Q: What does r2SCAN+U give for FeO (#12)?
A: The saturation magnetization is 0.00 T and the energy gain of the FM state over the most stable alternative spin configuration is -37.7 meV per magnetic atom.

Task: estimate the DFT (r2SCAN) result for Ba2DyBiO6 (Fm-3m).
Answer: volume per atom 15.9 Å³ per atom
As measured, Ba2DyBiO6 (Fm-3m) has a volume of 15.81 Å³/atom (diffraction).

Task: estimate the rev-vdW-DF2 result for PtI2Br2 (#65).
Answer: magnetic moment 0.00 μB per atom

Task: estimate the DFT (r2SCAN) result for NbHfSr2O6 (#14).
Answer: decomposition energy (negative if stable) 40 meV per atom and electronic density of states at the Fermi level N(E_F) 0.20 per eV per atom

Q: What does hybrid DFT (HSE06) give for InLaSiO5 (#15)?
A: The volume per atom is 13.2 Å³ per atom.

Q: What does DFT (r2SCAN) give for KPdF3 (Pm-3m)?
A: The volume per atom is 15.5 Å³ per atom.

Task: estimate the linear response in LDA result for Tc3Re (#221).
Answer: Stoner factor (maximum value) 0.48

Task: estimate the revPBE+D3(BJ) result for delafossite AgInO2 (R-3m).
Answer: volume per atom 14.9 Å³ per atom
When it is measured, the volume is 14.63 Å³/atom (diffraction).

Q: What does DFT (r2SCAN) give for Ag3TlMg4 (#229)?
A: The ΔH_f is -0.15 eV atom⁻¹.

Task: estimate the r2SCAN+rVV10 result for Cs2S (#136) (non-spin-polarized).
Answer: volume per atom 53.1 Å³ per atom
In experiments on Cs2S (Pnma), the volume is 39.93 Å³/atom (diffraction).

Task: estimate the DFT (r2SCAN) result for CsWO4H (#4).
Answer: electron self-trapping energy 1.71 eV, separation between the self-trapped electron level and the bottom of the conduction band 3.82 eV and energy level below the CBM of an electron self-trapped on W 3.82 eV

Task: estimate the optB86b-vdW result for Sc2CBr2 (#166).
Answer: crystallographic density D_x 4.40 g/cc and decomposition energy (negative if stable) -40 meV per atom